First-principles data

With HSE06 hybrid DFT, we obtain for Na₂TiTeO₆ (R3) a calculated least direct gap of 4.59 eV, a density of 4.24 g/cm³ and an energy above competing phases of -35 meV/atom.

Calculations on CsGaSiO₄ (Pna2₁) with HSE06 hybrid DFT yield a calculated least direct gap of 5.90 eV.

Calculations on FeCrRh2O6 (R3) with r2SCAN+U yield a calculated least direct gap of 1.35 eV.

Calculations on In₂SnS₄ (Fd3̄m) with HSE06 hybrid DFT yield a calculated least direct gap of 1.79 eV.

With HSE06 hybrid DFT, we obtain for scheelite CaWO₄ a calculated least direct gap of 5.70 eV.

Calculations on Cs₂TeF₆ (P31c) with HSE06 hybrid DFT yield a calculated least direct gap of 5.92 eV.

With HSE06 hybrid DFT, we obtain for CaAlTeBr3 (P3m1) a calculated least direct gap of 3.81 eV.

Calculations on YbCl2 (Pnnm) with HSE06 hybrid DFT yield a calculated least direct gap of 3.36 eV.

Calculations on Cs₂PdBr₄Cl₂ (I4/mmm) with HSE06 hybrid DFT yield a calculated least direct gap of 1.54 eV.

Calculations on Gd₈O₈Br₃ (C2/m) with r2SCAN+rVV10 yield a calculated least direct gap of 0.10 eV.

Calculations on Rb₂Eu(CO₃)₂ (R3̄m) with r2SCAN meta-GGA yield a calculated least direct gap of 0.68 eV.

With r2SCAN meta-GGA, we obtain for palmierite-type Sr₃(PO₄)₂ a calculated least direct gap of 6.61 eV.

With r2SCANh, we obtain for PbCu₂O₄ (I4₁/a) a calculated least direct gap of 0.58 eV and a density of 8.79 g/cm³.

With r2SCAN+U, we obtain for ZnCo₂O₃ (Cmc2₁) a calculated least direct gap of 1.63 eV.

Calculations on NaBe₂AlSe₄ (I4̄) with HSE06 hybrid DFT yield a calculated least direct gap of 3.32 eV, a density of 3.76 g/cm³ and an energy above competing phases of 128 meV/atom.

Calculations on BaSrSi (Pnma) with r2SCAN meta-GGA yield a calculated least direct gap of 0.16 eV.

Calculations on K₂AlF₅ (P4/mmm) with HSE06 hybrid DFT yield a calculated least direct gap of 8.70 eV.

With r2SCAN+rVV10, we obtain for Bi₂CdO₆ (P3̄1m) a calculated least direct gap of 0.88 eV.

With HSE06 hybrid DFT, we obtain for U(BO₃)₂ (P3̄m1) a calculated least direct gap of 3.00 eV.

Calculations on Hg(NH₂)Br (Pmma) with HSE06 hybrid DFT yield a calculated least direct gap of 3.55 eV.

With HSE06 hybrid DFT, we obtain for Rb₃V₃O₈ (P3̄m1) a calculated least direct gap of 2.79 eV.

With HSE06 hybrid DFT, we obtain for Li3Al2Nb3O12 (R-3) a calculated least direct gap of 3.25 eV.

Calculations on SnS (R3m) with HSE06 hybrid DFT yield a calculated least direct gap of 0.28 eV. Experiment gives SnS (orthorhombic, Pnma) a smallest direct gap of 1.3 eV.

With r2SCAN meta-GGA, we obtain for NaIO₄ (Pnc2) a calculated least direct gap of 1.72 eV.

With HSE06 hybrid DFT, we obtain for GaSbO₄ (P2₁2₁2) a calculated least direct gap of 3.33 eV.

Calculations on K2LiVO4 (I-4) with HSE06 hybrid DFT yield a calculated least direct gap of 5.65 eV.

Calculations on BaAc₂Ge₂O₈ (R3̄m) with HSE06 hybrid DFT yield a calculated least direct gap of 5.85 eV.

With HSE06 hybrid DFT, we obtain for NaBeP (P6₃/mmc) a calculated least direct gap of 2.54 eV.

With HSE06 hybrid DFT, we obtain for ordered Hg₀.₂₅Zn₀.₇₅Te (P4̄3m) a calculated least direct gap of 1.60 eV.

With HSE06 hybrid DFT, we obtain for FeAs₂ (Pnnm) a calculated least direct gap of 1.74 eV.

Calculations on hexagonal Ce₂O₃ with HSE06 hybrid DFT yield a calculated least direct gap of 2.94 eV. In the lab, it shows a band gap of 2.4 eV (optical measurement).

With r2SCAN+U, we obtain for BeMn₃O₄ (P4̄3m) a calculated least direct gap of 1.64 eV.